Calculated properties

Q: What does DFT-r2SCAN give for rhombohedral Au₂BiHgTl₂ [R3m, rhombohedral]?
A: The crystal density is 12.39 g/cm^3, the crystal binding energy relative to isolated atoms is 2.31 eV per atom and the electronic density of states at the Fermi level N(EF) is 0.335 per eV per atom.

Q: What does r2SCAN+rVV10 give for Gd2BrCl3 [P3m1]?
A: The crystal density is 5.15 g/cm^3, the E_compound − E_competing phases is 3 meV atom⁻¹ and the crystal binding energy relative to isolated atoms is 4.64 eV per atom.

Q: What does r2SCAN+rVV10 give for orthorhombic SSn [Cmc2₁, orthorhombic]?
A: The crystal density is 5.07 g/cm^3, the E_compound − E_competing phases is 7 meV atom⁻¹ and the crystal binding energy relative to isolated atoms is 3.79 eV per atom.
Experiment gives SSn (Pnma) a cohesive energy of 682 kJ/mol (heats of formation). Experiment gives SSn (herzenbergite, Pnma) a density of 5.22 g/cm³.

Q: What does DFT-r2SCAN give for LaTcSi3 [I4mm]?
A: The crystal density is 5.71 g/cm^3, the crystal binding energy relative to isolated atoms is 5.39 eV per atom and the electronic density of states at the Fermi level N(EF) is 0.392 per eV per atom.

Task: estimate the DFT-r2SCAN result for monoclinic BiO₂Rb [C2/c, monoclinic].
Answer: crystal density 6.34 g/cm^3 and crystal binding energy relative to isolated atoms 3.64 eV per atom

Q: What does DFT-r2SCAN give for cubic AuLi₃ [Fm-3m, cubic] (uniaxially strained by -1.5% along [001])?
A: The crystal density is 5.915 g/cm^3, the ⟨dNN⟩ is 2.708 Å, the shortest Li nearest-neighbour distance is 2.708 Å, the longest center-to-vertex distance in the Li coordination polyhedron is 2.708 Å and the average lateral strain is 0.688 %.

Q: What does DFT-r2SCAN give for hexagonal Gd₂In [P6₃/mmc, hexagonal]?
A: The crystal density is 8.23 g/cm^3, the E_compound − E_competing phases is -22 meV atom⁻¹, the crystal binding energy relative to isolated atoms is 3.96 eV per atom and the electronic density of states at the Fermi level N(EF) is 0.85 per eV per atom.

Q: What does r2SCAN+rVV10 give for orthorhombic AuFSeSr [Cmme, orthorhombic]?
A: The crystal density is 7.73 g/cm^3, the E_compound − E_competing phases is -3 meV atom⁻¹ and the crystal binding energy relative to isolated atoms is 4.56 eV per atom.

Q: What does DFT-r2SCAN give for tetragonal BN₄NiSc₄ [P4/nmm, tetragonal]?
A: The crystal density is 4.67 g/cm^3, the E_compound − E_competing phases is 16 meV atom⁻¹, the crystal binding energy relative to isolated atoms is 6.40 eV per atom and the electronic density of states at the Fermi level N(EF) is 0.19 per eV per atom.

Q: What does DFT-PBEsol give for Heusler LuNi₂Sn [Fm-3m, cubic]?
A: The crystal density is 10.86 g/cm^3, the ⟨dNN⟩ is 2.733 Å, the lattice parameter a is 6.311 Å and the mean bond length between the Lu site and its 8 nearest neighbours is 2.733 Å.
As measured, it has a = 6.345 Å (diffraction).

Q: What does DFT-r2SCAN give for tetragonal CsGe₂Ir₂ [I4/mmm, tetragonal]?
A: The crystal density is 8.80 g/cm^3, the crystal binding energy relative to isolated atoms is 4.85 eV per atom and the electronic density of states at the Fermi level N(EF) is 0.541 per eV per atom.

Task: estimate the DFT-r2SCAN result for tetragonal BeIrSi [P4/nmm, tetragonal].
Answer: crystal density 10.40 g/cm^3, crystal binding energy relative to isolated atoms 5.65 eV per atom and electronic density of states at the Fermi level N(EF) 0.312 per eV per atom

Task: estimate the DFT-r2SCAN result for Rb2TiTaTe6 [P-3m1].
Answer: crystal density 5.53 g/cm^3, crystal binding energy relative to isolated atoms 3.57 eV per atom and electronic density of states at the Fermi level N(EF) 0.55 per eV per atom

Q: What does r2SCAN+rVV10 give for orthorhombic H₄NaPd [Cmmm, orthorhombic]?
A: The crystal density is 3.72 g/cm^3, the E_compound − E_competing phases is 184 meV atom⁻¹, the crystal binding energy relative to isolated atoms is 2.55 eV per atom and the electronic density of states at the Fermi level N(EF) is 0.08 per eV per atom.

Task: estimate the DFT-r2SCAN result for PdPtF6 [R-3].
Answer: crystal density 6.59 g/cm^3, E_compound − E_competing phases -94 meV atom⁻¹ and crystal binding energy relative to isolated atoms 3.41 eV per atom

Task: estimate the r2SCAN+rVV10 result for orthorhombic Cl₃H₃NP [Pmn2₁, orthorhombic].
Answer: crystal density 2.03 g/cm^3, E_compound − E_competing phases 98 meV atom⁻¹ and crystal binding energy relative to isolated atoms 3.06 eV per atom